First-principles data

HSE06 with spin-orbit coupling predicts that Li2MoO3(TeO3) (P21/c) (on the r2SCAN structure) has a calculated bandgap of 4.2 eV.

DFT (PBEsol) gives orthorhombic GeS (Pnma) (carriers: electrons, per-atom: 0.05) a superconducting critical temperature Tc with 0.05 extra electrons per atom of 5.2 K, an anisotropic Tc at a doping of 0.05 electrons per atom of 5.5 K, an electron-phonon coupling constant λ at a doping of 0.05 electrons per atom of 0.78 and a logarithmic average phonon frequency ω_log at a doping of 0.05 electrons per atom of 10.8 meV.

r2SCAN meta-GGA gives Ni₄VNb (C2/m, #12) a Nb 4d electron count per atom (filled states) of 4.5, a niobium 4d band centre (filled states only, Fermi level at zero) of -2.98 eV, a V 3d electron count per atom (filled states) of 3.9, a vanadium 3d band centre (filled states only, Fermi level at zero) of -2.12 eV, a Ni 3d electron count per atom (filled states) of 8.8 and a nickel 3d band centre (filled states only, Fermi level at zero) of -2.13 eV.

r2SCAN meta-GGA gives L12 Pd₃V a Re(ε) at 633 nm of -3.0 and an imaginary part of the dielectric function at 633 nm of 28.

mBEEF predicts that AlMg₃Ba₂ (R3̄m, #166) has a volume of 31 Å3/atom. In experiments on AlMg3Ba2 (P63/mmc), the volume is 29.41 Å³/atom (293 K, diffraction).

r2SCAN meta-GGA predicts that Ni₉Ca₂O₁₃ (Cm, #8) has a D_calc of 5.88 g/cm^3, a formation energy with respect to competing phases of 46 meV atom⁻¹, a cohesion energy of 4.91 eV/atom and a total DOS at the Fermi energy of 0.22 per eV per atom.

r²SCAN+rVV10 predicts that K3Na3Bi2 (P4/nmm) has a fraction of the positive contribution to thermal expansion canceled by modes with negative Grüneisen parameters at 300 K (r2SCAN) of 0.00 % and a (∂T/∂P)_S at 300 K (r2SCAN+vdW) of 26.3 K/GPa.

r²SCAN+rVV10 predicts that Y3Pd3Sb4 (I-43d) has a formation energy from the elements of -1.0 eV/atom.